First-principles data

Q: What does r2SCAN give for SrRhC2 in Amm2?
A: The real permittivity ε′ at 633 nm is 11 and the imaginary relative permittivity (2nk) at 633 nm is 13.

Task: estimate the r2SCAN+rVV10 shifted to the HSE06 gap result for NH<sub>4</sub>CdPO<sub>4</sub>·H<sub>2</sub>O in Pnma.
Answer: index of refraction along a at a wavelength of 589 nm 1.62, refractive index along the b axis at 589 nm 1.62 and refractive index n in the crystallographic c direction at λ = 589 nm 1.64

Q: What does r2SCAN give for barytocalcite barium calcium carbonate(10-1) surface (O termination above BaCO, from the bulk band edges)?
A: The surface ionisation energy is 5.8 eV.

Q: What does r2SCAN give for Co<sub>0.83</sub>Zr<sub>0.17</sub> metallic glass (remark: a learned potential made the glass)?
A: The harmonic phonon specific heat at 100 K is 0.227 J/(g K), the harmonic phonon specific heat at 150 K is 0.298 J/(g K), the harmonic phonon specific heat at 200 K is 0.332 J/(g K), the harmonic phonon specific heat at 250 K is 0.350 J/(g K), the harmonic phonon specific heat at room temperature is 0.361 J/(g K) and the harmonic phonon specific heat at 400 K is 0.372 J/(g K).

Q: What does r2SCAN+rVV10 give for C<sub>12</sub>H<sub>16</sub>Cl<sub>2</sub>N<sub>4</sub>Ni in P2<sub>1</sub>/c?
A: The E<sub>form</sub> is -0.2 eV/atom.

Task: estimate the r2SCAN result for AgGa<sub>12</sub>Y<sub>3</sub> in P4/mmm (remark: metallic, and in good metals electrons carry most of the heat).
Answer: bulk-to-shear modulus ratio 2.27, v<sub>l</sub> 4.10 km/s, transverse elastic wave velocity v<sub>t</sub> 2.16 km/s, average acoustic velocity 2.42 km/s, T<sub>D</sub> 270 K and minimum lattice thermal conductivity 0.66 W/m-K

Task: estimate the r2SCAN result for strontium hydroxyfluoride in Pmn2<sub>1</sub>.
Answer: hole effective mass along the a axis 5.8 m₀ and hole effective mass along c 23 m₀

Task: estimate the r2SCAN+rVV10 result for Nb<sub>5</sub>S<sub>20</sub>V<sub>3</sub> in Cm.
Answer: maximum spin moment within an atomic sphere 1.52 μ_B

Task: estimate the PBEsol result for zinc-blende cadmium sulfide (remark: without LO-TO splitting).
Answer: top zone-centre optical mode 232 1/cm
Measurements on CdS (F-43m) find a highest zone-centre phonon of 246 cm⁻¹ (film, 4.1 nm, 100 K, in situ resonant Raman).

Task: estimate the r2SCAN result for NO<sub>2</sub>Ta<sub>2</sub> in P-6.
Answer: theoretical density 11.64 g/cm^3, signed distance to the hull of all other phases (positive above) 46 meV atom⁻¹, cohesive energy E<sub>c</sub> 7.52 eV/atom and DOS at E<sub>F</sub> 0.01 per eV per atom

Task: estimate the r2SCAN+rVV10 with HSE06 band edges result for Hf on Bi's site in BiF5 in I4/m.
Answer: (0/+) thermodynamic transition level above the valence band edge 0.99 eV, (0/+) thermodynamic transition level below the conduction band edge 3.12 eV, (-/0) thermodynamic transition level above the valence band edge 2.75 eV and (-/0) thermodynamic transition level below the conduction band edge 1.36 eV

Q: What does r2SCAN+U give for the Ba–Mn exchange defect in Ba<sub>2</sub>MnO<sub>3</sub> in C2/c (charge: 0)?
A: The E<sub>f</sub> (close antisite pair) is 3.08 eV.